DFT results

r2SCAN predicts that orthorhombic Ag3Sr2 (Immm, orthorhombic) has a Sr 4d PDOS at E_F (states/eV/Sr atom) of 0.55 and an Ag 4d PDOS at E_F (states/eV/Ag atom) of 0.030. r2SCAN predicts that tetragonal CuYLa2 (P4mm, tetragonal) (remark: metallic, and in good metals electrons carry most of the heat) has a K/G of 1.66, a longitudinal sound velocity v_L of 3.40 km/s, a transverse elastic wave velocity v_t of 1.97 km/s, an average sound velocity of 2.18 km/s, a Debye temperature of 211 K and a minimum lattice thermal conductivity κ_min of 0.43 W/(m·K). HSE06+SOC predicts that a CdZnO (Cd fraction 0.125)/Mg0.1875Cd0.125Zn0.6875O heterostructure, strained to Cd0.125Zn0.875O (0001) has a CBO (Mg0.1875Cd0.125Zn0.6875O relative to Cd0.125Zn0.875O) of 0.191 eV, a calculated band gap of Cd0.125Zn0.875O of 2.140 eV and a calculated band gap of Mg0.1875Cd0.125Zn0.6875O of 2.489 eV. r2SCAN+rVV10 with HSE06 band edges gives a Br-for-Te substitution in rhombohedral InGeTe3 (R-3, rhombohedral) (in the growth that favours it most) a formation energy for E_F in the middle of the band gap of 0.36 eV. r2SCAN predicts that trigonal SnZn2SrBaSi (P3m1, trigonal) (remark: metallic, and in good metals electrons carry most of the heat) has a PBEsol Wiedemann-Franz electronic thermal conductivity κ_el at room temperature of 11 W/(m·K), a K/G of 1.42, a longitudinal sound velocity v_L of 4.20 km/s, a transverse elastic wave velocity v_t of 2.53 km/s, an average sound velocity of 2.80 km/s, a Debye temperature of 275 K and a minimum lattice thermal conductivity κ_min of 0.56 W/(m·K). r2SCAN gives tetragonal In5IrPu (P4/mmm, tetragonal) a plasma frequency ω_p of 2.88 eV, a root mean square (RMS) electron velocity on the Fermi surface of 3.68 ×10⁵ m/s, an interconnect figure of merit ρλ of 24.5 ×10⁻¹⁶ Ω m², a lowest Drude plasma frequency of 2.59 eV, an ω_p,max of 3.02 eV and a best-axis ρλ of 23.2 ×10⁻¹⁶ Ω m². PBEsol gives NiAs-type NbS (P63/mmc) an average volume per atom of 15.1 Å³ per atom. In the lab, NbS (P63/mmc) shows a volume of 15.42 Å³/atom (diffraction). r2SCAN with HSE06's shift gives Ge39Sb27Te34 glass (remark: a learned potential made the glass) a refractive index n at λ = 1550 nm of 5.243. r2SCAN+rVV10 gives orthorhombic ZnLuRbS3 (Cmcm, orthorhombic) a m_e* along a of 0.28 m0, an electron effective mass along c of 1.3 m0 and a b-axis electron effective mass of 1.4 m0. HSE06 predicts that monoclinic SnGeS3 (P21/c, monoclinic) has a calculated minimum direct energy gap of 2.31 eV and a calculated band gap in the presence of spin-orbit coupling of 2.03 eV. In experiments on it, the band gap is 2.23 eV. HSE06 predicts that orthorhombic ZnSr2SbAs (Cmc21, orthorhombic) has a calculated band gap of 0.76 eV. r2SCAN+rVV10 predicts that a film of CoPt(100) on GeSe(001) (remark: this method failed a lab check: work of separation) has a work of separation of 1.77 J m⁻². HSE06 gives calcite-type AlBO3 a calculated band gap of 7.94 eV. r2SCAN+rVV10 predicts that rhombohedral La8Ge3Te4S (R-3m, rhombohedral) has a La 5d PDOS at E_F (states/eV/La atom) of 0.48, a La 4f PDOS at E_F (states/eV/La atom) of 0.063, a Ge 4s PDOS at E_F (states/eV/Ge atom) of 0.001, a Ge 4p PDOS at E_F (states/eV/Ge atom) of 0.11, a Te 5s PDOS at E_F (states/eV/Te atom) of 0.002 and a Te 5p PDOS at E_F (states/eV/Te atom) of 0.060. HISS gives hexagonal Ag3CuTi2 (P-6m2, hexagonal) an average volume per atom of 16.2 Å³ per atom. rSCAN predicts that orthorhombic In4As3Sb (Amm2, orthorhombic) (remark: doubtful: it includes the strain energy of another functional's geometry) has a formation energy from the elements of -0.32 eV/atom. r2SCAN gives monoclinic CuYBaO3 (P21/m, monoclinic) an average volume per atom of 16.6 Å³ per atom. HSE06+SOC gives hole-type charge carriers in tetragonal PtSO4 (P42/m, tetragonal) a S (600 K, doping 1e+18 cm⁻³) of 798 uV/K, a S (600 K, doping 1e+19 cm⁻³) of 600 uV/K, a S (600 K, doping 1e+20 cm⁻³) of 402 uV/K and a S (600 K, doping 1e+21 cm⁻³) of 211 uV/K. r2SCAN with HSE06 band edges predicts that a Cl-for-O substitution in tetragonal Ge3O4 (P42/mbc, tetragonal) (site 8g at 0.33 0.83 0.25) has a zero-phonon line (ZPL) for hole capture at q = 0 of 2.23 eV, a Franck-Condon shift d_FC for capture of a hole by a center of charge 0 of 0.70 eV, a mean phonon energy E_ph for capture of a hole by the 0 charge state of 40 meV, a Huang–Rhys factor S (lower bound, hole capture, q = 0) of 17.3, a classical activation energy for non-radiative capture of a hole by the defect with charge 0 of 0.85 eV and an E_em (radiative h⁺ capture, initial charge 0) of 1.53 eV. r2SCAN predicts that tetragonal MnZr2B2 (P4/mbm, tetragonal) has a Mn quadrupolar coupling constant C_Q (absolute value) of 17.4 MHz, a highest NQR transition frequency for Mn of 5.15 MHz, a V_zz(B) of 0.43 ×10²¹ V/m², a quadrupole asymmetry parameter for boron of 0.16, a B quadrupolar coupling constant C_Q (absolute value) of 0.421 MHz and a highest NQR transition frequency for B of 0.212 MHz. r2SCAN predicts that La2(CN2)NCl (Cmmm) has an incompressibility of 78 GPa. r2SCAN predicts that tetragonal InZn2AgS4 (I-42m, tetragonal) has a square root of the per-axis mean-square displacement (MSD) of Ag at 0 K of 0.052 Å, a square root of the per-axis mean-square displacement (MSD) of Zn at 0 K of 0.049 Å, a square root of the per-axis mean-square displacement (MSD) of In at 0 K of 0.041 Å and a square root of the per-axis mean-square displacement (MSD) of S at 0 K of 0.051 Å. r2SCAN+rVV10 predicts that Ag4Te2SeS5 (Amm2) has an average volume per atom of 24.6 Å³ per atom. r2SCAN+rVV10 gives orthorhombic MgCa4N (Cmcm, orthorhombic) a plasma frequency ω_p of 2.39 eV, a root mean square (RMS) electron velocity on the Fermi surface of 3.90 ×10⁵ m/s, an interconnect figure of merit ρλ of 36.6 ×10⁻¹⁶ Ω m², a lowest Drude plasma frequency of 1.92 eV, an ω_p,max of 3.12 eV and a best-axis ρλ of 22.7 ×10⁻¹⁶ Ω m².